Calculated properties

- Cs₂Nb₆O₁₈Ti (space group P3̄m1): HSE06 hybrid DFT theoretical lowest direct bandgap 4.16 eV, theoretical E_g (with SOC) 4.07 eV
- PtRh₆W₅ (space group Immm): r2SCAN meta-GGA orbital-resolved DOS at E_F for W 5d (eV⁻¹ per W atom) 0.56, orbital-resolved DOS at E_F for Rh 4d (eV⁻¹ per Rh atom) 0.40, orbital-resolved DOS at E_F for Pt 5d (eV⁻¹ per Pt atom) 0.49
- CCaFSc (space group P6₃mc): r2SCAN meta-GGA theoretical lowest direct bandgap 1.89 eV
- indium monoselenide (space group Pnnm), (110) slab, top layer Se, then Se and In, from the bulk band edges: r2SCAN+rVV10 CBM depth below vacuum 4.73 eV; vs measured: InSe (layered, R3m): surface electron affinity = 4.45 eV (few layers)
- La₇Sr (space group Fm3̄m): r2SCAN meta-GGA orbital-resolved DOS at E_F for La 5d (eV⁻¹ per La atom) 1.22, orbital-resolved DOS at E_F for La 4f (eV⁻¹ per La atom) 0.12, orbital-resolved DOS at E_F for Sr 4d (eV⁻¹ per Sr atom) 0.51
- IrNi₂Pt (space group P4/mmm): r2SCAN meta-GGA principal EFG component V_zz at the Ni site 2.08 ×10²¹ V/m², EFG asymmetry parameter η at the Ni site 0.00, magnitude of the Ni quadrupole coupling constant 8.14 MHz, highest pure quadrupole resonance frequency of nickel 4.07 MHz
- Fe₄PdZr (space group F4̄3m): WC DOS near E_F (about ±0.2 eV) 0.928 states/eV per atom, electron spin polarization in an energy window around E_F -23.65 %, maximum spin magnetic moment on a single atom 2.072 μ_B
- Br₆K₂LiSc (space group I4/m): r2SCAN meta-GGA cell volume per atom 29.7 Å^3/atom